Calculated properties

* B3 ZnO, uniaxial strain ε = +2% along [001]: PBE+D3(BJ) volume 12.1 Å³/atom [experimental value: unstrained ZnO (P63mc): volume = 11.90 Å³/atom (293 K, diffraction)]
* Co2V2O7 [C2/m]: r²SCAN+U volume 11.5 Å³/atom [experimental value: Co2V2O7 (P21/c): volume = 11.71 Å³/atom (diffraction)]
* cesium manganese bromide Cs2MnBr5 [I4mm]: r²SCAN+U+rVV10 volume 37.4 Å³/atom
* barium copper titanium sulfide BaCu2TiS4 [P2]: r²SCAN+rVV10 volume 23.4 Å³/atom
* lanthanum manganese vanadium oxide LaMn3V4O12 [C2/m]: PBE+U volume 10.9 Å³/atom
* YSF [P63mc]: r2SCAN volume 19.5 Å³/atom [experimental value: YSF (P63/mmc): volume = 19.75 Å³/atom (diffraction)]
* YGeSbO6 [R3]: HSE06 volume 13.0 Å³/atom
* KCO [I4/mmm]: r2SCAN volume 16.2 Å³/atom